compound  space group  system  theory  remark  result  experimental value
orthoferrite YbFeO3  Pnma  -  r2SCAN+U  -  ρ 8.33 g/cm^3  density 8.35 g/cm³ (orthorhombic)
α-quartz GeO2  P3121  -  r2SCAN+rVV10  -  magnetization M 0.0 μB per atom  -
HfCo2Sn  Fm-3m  on the lattice of TiCo2Sn  DFT-LDA  -  magnetization M 0.2 μB per atom  unstrained HfCo2Sn (Fm-3m): saturation moment per atom 0.3875 μB
Cs2NaRhF6  Fm-3m  +4.5% biaxial strain in the (001) plane  HSE06 hybrid DFT  -  calculated bandgap energy 4.3 eV  -
PdNi2Ga  P4/mmm  +1.6% biaxial strain in the (110) plane  HSE06 hybrid DFT  doubtful: it relaxed to a cell whose proportions differ from the given one's by over 8%  volume 13 Å^3/atom  -
K0.5Ag0.5TaO3/K0.5Na0.5NbO3 on SrTiO3(001)  -  -  a dielectric-dependent hybrid + SOC  this method failed a lab check: barrier for electrons  ΔEc (K0.5Na0.5NbO3 relative to K0.5Ag0.5TaO3) -0.657 eV  -
LaMgSn2  P4/mmm, No. 123  -  r2SCAN meta-GGA  -  C_abs/V of a small sphere in water (400–700 nm) 20 μm²/μm³; C_abs/V of a small sphere in water (700–1350 nm) 4.5 μm²/μm³  -
Cs2Pt3Se4  Fmmm, No. 69  at 300 K  r2SCAN+rVV10  -  phononic part of the thermal conductivity for heat flow along the crystallographic a axis 2.9 W m⁻¹ K⁻¹; phonon thermal conductivity along b 2.6 W m⁻¹ K⁻¹; κ_lat (c axis) 0.48 W m⁻¹ K⁻¹  -
Np4SO3  Pm-3m, No. 221  -  r2SCAN meta-GGA  -  maximum local spin moment 3.607 Bohr magnetons  -
Sc4RuZnGa2  R-3m, No. 166  -  r2SCAN meta-GGA  -  K0 101 GPa  -
Nb6Ni7  R-3m, No. 166  -  r2SCAN meta-GGA  -  stiffness matrix element C11 366 GPa; stiffness matrix element C12 145 GPa; stiffness matrix element C13 127 GPa; stiffness matrix element C33 368 GPa; stiffness matrix element C44 86.9 GPa; stiffness matrix element C14 -0.1 GPa  -
CsSm2CuSe4  Cmcm, No. 63  -  r2SCAN+rVV10  -  electron band mass 0.57 m₀  -